Crystal; Space group; System; Theory; Remark; Result; experimental value
Ta₂CaO₆; P4₂/mnm; -; hybrid DFT (HSE06); -; "computed Eg^dir 4.16 eV; computed electronic band gap Eg with SOC included 4.17 eV; computed direct band gap with SOC 4.17 eV"; Ta2CaO6 (phase not stated): band gap = 4.0 eV
ErAu/AlGaN₂(10-10) stack; -; -; r²SCAN with HSE06 band edges; "this method failed its lab check; 4f levels left out"; "electron injection barrier 1.70 eV; hole injection barrier 2.48 eV"; -
Cr₃LaO₆; Cmcm; -; r²SCAN+U; -; heat of formation -2.74 eV/atom; -
Li2B4O7; I41cd; -; DFT (r2SCAN); -; "distance to the convex hull 1 meV/atom; cohesive energy (E_coh) 6.27 eV/atom; mass per unit volume 2.41 g/cc"; density = 2.45 g/cm³ (single crystal)
ZnCa₅O₆; C2/m; -; DFT (r2SCAN); -; "elastic constant C11 225 GPa; elastic constant C12 78.1 GPa; elastic constant C13 71.8 GPa; elastic constant C22 220 GPa; elastic constant C23 71.6 GPa; elastic constant C33 229 GPa"; -
Si(111) deposited on YPO₄(100); -; -; r²SCAN+rVV10 with HSE06 band edges; -; "valence band offset (Si relative to YPO₄) 4.30 eV; conduction band offset (Si relative to YPO₄) -2.46 eV"; -
RuPdBaO₆; P312; -; DFT (r2SCAN); -; heat of formation -1.33 eV/atom; -
ZnGaHf; Imma; -; DFT (LDA); -; heat of formation -0.41 eV/atom; -
Ag₅SbS₄; Cmc2₁; -; DFT (r2SCAN); -; highest longitudinal-optic (LO) polar mode frequency 345 cm⁻¹; -
Cu2ScAlO4; R-3m; 1 + 1 superlattice; DFT (r2SCAN); -; heat of formation -2.40 eV/atom; -
Zn₄Ru₂Lu₃; C2/m; -; DFT (PBEsol); without LO-TO splitting; highest-frequency Γ mode without LO–TO splitting 211 cm⁻¹; -
RhIr; Pmmn; -; AM05; doubtful; ⟨vF⟩ 4.823 10⁵ m/s; -
PtPbF₆; R-3m; -; DFT (r2SCAN); -; "distance to the convex hull 9 meV/atom; cohesive energy (E_coh) 3.71 eV/atom; mass per unit volume 7.87 g/cc; DFT+SOC formation energy -1.955 eV/atom"; density = 7.98 g/cm³ (BaGeF6 type, powder)
AuGeSe3; C2/m; -; r²SCAN+rVV10; -; cell volume per atom 25.4 Å3/atom; -
Ag2CdGeTeSe3; Cm; (110) surface, ending in half a plane of Cd over Se, from the bulk band edges; r²SCAN+rVV10; -; surface ionisation energy 5.44 eV; -
Cu₄PtCo₃; P2/m; -; DFT (r2SCAN); -; "shortest Pt–neighbor distance in the first coordination shell 2.579 Å; first-shell Pt bond distance (max.) 2.642 Å"; -
ZrSc₃Ag₃S₈; R-3m; -; DFT (r2SCAN); -; "B/G 4.70; longitudinal wave velocity 4.43 km/s; transverse sound velocity 1.80 km/s; mean sound velocity vm 2.04 km/s; θD 222 K; lower limit of lattice thermal conductivity 0.59 W/(m·K)"; -
CaB₄O₆F₂; P-1; valence-band holes; r²SCAN + SOC; The holes are so heavy that they may hop rather than move in bands, which the calculation assumes; "maximum PF/τ at 300 K 8.6 ×10¹⁰ W/(m K² s); maximum PF/τ at 600 K 6.9 ×10¹⁰ W/(m K² s); maximum PF/τ at 900 K 5.3 ×10¹⁰ W/(m K² s)"; -
tetragonal perovskite NbKO₃; -; -; DFT (PBEsol); doubtful: the cells may differ in a second way, such as a distortion that only some of them made, so their differences needn't come from the stated change; electron band mass 0.39 m_e; -
NbZrO₄; Cmmm; -; DFT (r2SCAN); -; net magnetization 0.00 μB/atom; -
double perovskite MgPb₂TeO₆; Fm-3m; -; DFT (r2SCAN); "has imaginary modes; without LO-TO splitting"; highest-frequency Γ mode without LO–TO splitting 769 cm⁻¹; highest zone-centre phonon = 761 cm⁻¹ (powder, Raman)
CaGaNbO5; C2/c; -; DFT (r2SCAN); "has imaginary modes; without LO-TO splitting"; highest-frequency Γ mode without LO–TO splitting 884 cm⁻¹; -
LaFe2SnO6; P1; at 600 K; r²SCAN+U; -; "cutoff frequency for 50% of the phonon heat transport in 100 nm grains 58 cm⁻¹; cutoff frequency for 90% of the phonon heat transport in 100 nm grains 220 cm⁻¹"; -
RhZrB₄; Pbam; -; DFT (r2SCAN); -; "Fermi-level DOS projected onto Zr 4d orbitals (per eV per Zr atom) 0.55; Fermi-level DOS projected onto Rh 4d orbitals (per eV per Rh atom) 0.63; Fermi-level DOS projected onto B 2p orbitals (per eV per B atom) 0.13"; -
B₂S₂O₉; C2; -; GW (G0W0@r²SCAN); -; "computed Eg^dir 11.22 eV; Z_VBM 0.82; QP weight at the CBM 0.86"; -
SnO; Cmce; -; hybrid DFT (HSE06); -; "computed Eg^dir 2.40 eV; computed electronic band gap Eg with SOC included 2.03 eV"; SnO (P4/nmm): smallest direct gap = 2.27 eV, band gap = 0.7 eV
ZrIr₃(110) on Ta(110); -; -; r²SCAN+rVV10; -; "work of separation 6.05 J/m^2; closest atomic contact across the interface 2.51 Å; junction contact potential -0.22 eV"; -
1T-NbSe₂; -; -; rVV10; -; lowest q = 0 optical phonon frequency ν_opt (minus sign if imaginary) 140.4 cm⁻¹; -
Pd(111)/B-type pentoxide-structured Ta₂O₅(111) interface; -; -; r²SCAN+rVV10 with HSE06 band edges; -; electron injection barrier 1.72 eV; -
MnHfTiO6; P42nm; -; r²SCAN+U; -; "3d orbital population per Mn atom (occupied states) 4.7; VBM-referenced center of mass of the occupied Mn 3d partial DOS -4.30 eV; 5d orbital population per Hf atom (occupied states) 1.6; VBM-referenced center of mass of the occupied Hf 5d partial DOS -3.77 eV; 3d orbital population per Ti atom (occupied states) 1.8; VBM-referenced center of mass of the occupied Ti 3d partial DOS -3.62 eV"; -
hexagonal Ta₂N; P-31m; -; PBEsol + SOC; -; "Drude plasma frequency 3.9 eV; rms Fermi velocity 0.48 ×10⁶ m/s; spin-summed density of states at the Fermi energy 0.33 per eV per atom; electron-phonon interaction constant λel-ph 0.39; transport e-ph coupling strength (λtr) 0.40; energy below which phonons contribute 50% of the transport coupling constant λtr 16 meV"; -
SiGe; -; Sn migration by the interstitial mechanism, ordered zinc-blende, charge 0; RPA+ on r²SCAN's orbitals; r2SCAN's gap at that k-point is only 0.36 eV in one structure, and the RPA is unsure at small gaps; 3D migration barrier 1.11 eV; -